First-principles data

Calculations on SnGeSi2As4 (C2/m) with r2SCAN+rVV10 yield an E_form of -0.03 eV atom⁻¹. With WC, we obtain for TiMoCo3Pt3 (P-4m2) (remark: doubtful: it includes the strain energy of another functional's geometry) an E_form of -0.32 eV atom⁻¹. Calculations on Ti10Ga3Sb3 (P-62m) with DFT-r2SCAN yield an E_form of -0.54 eV atom⁻¹. Calculations on Fe2RhPd2 (C2/m) with DFT-r2SCAN yield an E_form of -0.10 eV atom⁻¹. With HSE06+D3, we obtain for SiTe (R3m) an E_form of 0.18 eV atom⁻¹. Calculations on ScZn3AlO6 (R3m) with DFT-PBEsol yield an E_form of -2.31 eV atom⁻¹. With DFT-r2SCAN, we obtain for La2Ti3VO10 (I-4m2) an E_form of -3.38 eV atom⁻¹. Calculations on Ca2CdAs2 (Cmc21) with DFT-HSE06 yield an E_form of -1.05 eV atom⁻¹. With r2SCAN0, we obtain for HoB2 (P6/mmm) an E_form of -0.68 eV atom⁻¹. With DFT-r2SCAN, we obtain for KZn4P3 (R-3m) an E_form of -0.41 eV atom⁻¹. With DFT-r2SCAN, we obtain for HoScO2Se (P21/m) an E_form of -3.36 eV atom⁻¹. With SevenNet-l3i5 (machine-learned potential), we obtain for TiCoSn (Pnma) an E_form of -0.46 eV atom⁻¹. Calculations on Rh3AgCu4 (Cm) with SevenNet-0 (machine-learned potential) yield an E_form of 0.11 eV atom⁻¹. Calculations on Ti2VGa (Cmcm) with DFT-PBEsol yield an E_form of -0.29 eV atom⁻¹. With DFT-r2SCAN, we obtain for La2Fe2Si2B (C2/m) an E_form of -0.47 eV atom⁻¹. With WC, we obtain for Ba2PbS3 (P-3m1) an E_form of -1.61 eV atom⁻¹. Calculations on Ba10(O2)(PO4)6 (P-1) with DFT-r2SCAN yield an E_form of -3.06 eV atom⁻¹. With r2SCAN+rVV10, we obtain for Cu5Se3 (Pmmn) an E_form of -0.12 eV atom⁻¹. With DFT-r2SCAN, we obtain for Y2Rh4In3 (P-3m1) (remark: doubtful: it includes the strain energy of another functional's geometry) an E_form of -0.70 eV atom⁻¹. With DFT-PBEsol, we obtain for CoNiAgCu (Pmm2) an E_form of 0.28 eV atom⁻¹. With DFT-r2SCAN, we obtain for YFeSi (Pnma) an E_form of -0.52 eV atom⁻¹. Calculations on BaSrSbI (R3m) with SevenNet-0 (machine-learned potential) yield an E_form of -1.42 eV atom⁻¹. Calculations on ZnSc2Se4 (Fd-3m) with DFT-r2SCAN yield an E_form of -1.64 eV atom⁻¹. Calculations on Ga8In4AsPSb10 (Cm) with DFT-r2SCAN yield an E_form of -0.21 eV atom⁻¹. With MS2, we obtain for Mg2ZnGe2O7 (P-421m) (remark: doubtful: it includes the strain energy of another functional's geometry) an E_form of -1.89 eV atom⁻¹. With r2SCAN+rVV10, we obtain for C7H5BrClNO2 (P1) an E_form of -0.22 eV atom⁻¹. With DFT-r2SCAN, we obtain for ScMg14Zn (P4/mmm) an E_form of 0.01 eV atom⁻¹. Experimentally, NaMgF3 (Pnma) has a formation enthalpy of -1716 kJ/mol (298 K). Calculations on perovskite NaMgF3 (Pnma) with r2SCANh yield an E_form of -3.55 eV atom⁻¹. Calculations on Ga5AlP4As2 (Cm) with DFT-r2SCAN yield an E_form of -0.53 eV atom⁻¹. Calculations on TlAu2Sb (P4/mmm) with DFT-PBEsol yield an E_form of 0.00 eV atom⁻¹. With DFT-r2SCAN, we obtain for V6NiSi (Pm-3) (remark: doubtful: it includes the strain energy of another functional's geometry) an E_form of -0.30 eV atom⁻¹. Calculations on Mn3CoSi (P213) with DFT (LDA) (remark: doubtful: it includes the strain energy of another functional's geometry) yield an E_form of -0.27 eV atom⁻¹.